Formula  Space group  System  experiment  Method  Remark  Result
PtAu5  C2/m  at 12 GPa  -  r2SCAN  -  lowest optical phonon frequency at Γ (imaginary shown as negative) 68.20 cm-1
wurtzite InSb  P63mc  -  InSb (F-43m): thermal conductivity 0.18 W/(cm K) (300 K); InSb (sphalerite, F-43m): thermal conductivity 16 W/(m K) (300 K)  r2SCAN  -  lowest optical phonon frequency at Γ (imaginary shown as negative) 31.56 cm-1; average lattice thermal conductivity at 300 K 13.11 W/m·K; phonon thermal conductivity κ_ph in the plane normal to c at 300 K 12.96 W/m·K; c-axis lattice thermal conductivity at 300 K 13.42 W/m·K; mean phonon thermal conductivity κ_ph at 300 K, excluding phonon-isotope scattering 13.18 W/m·K
InFe2Si  P4/mmm  -  -  r2SCAN  doubtful: it relaxed to a cell whose proportions differ from the given one's by over 8%  lowest optical phonon frequency at Γ (imaginary shown as negative) 108.6 cm-1
AlNi2V  P4/mmm  -2% (001) biaxial strain  -  PBEsol  -  lowest optical phonon frequency at Γ (imaginary shown as negative) 164.4 cm-1
Zn2RhCa  R3m  -  -  HSE06  -  lowest optical phonon frequency at Γ (imaginary shown as negative) 69.35 cm-1
RuTi3  Immm  -2% (001) biaxial strain  -  PBEsol  -  lowest optical phonon frequency at Γ (imaginary shown as negative) 172.5 cm-1
Fr4Br3I  Cmmm  -  -  r2SCAN  -  lowest optical phonon frequency at Γ (imaginary shown as negative) 16.93 cm-1; direction-averaged optical dielectric constant 2.569; direction-averaged n(0) 1.603
Ruddlesden–Popper Sr3Ti2O7  I4/mmm  -  electronic permittivity 4.7 (powder, infrared reflectivity fit)  r2SCAN  -  lowest optical phonon frequency at Γ (imaginary shown as negative) 85.77 cm-1; direction-averaged optical dielectric constant 4.904; direction-averaged n(0) 2.214; birefringence (n_e − n_o) -0.044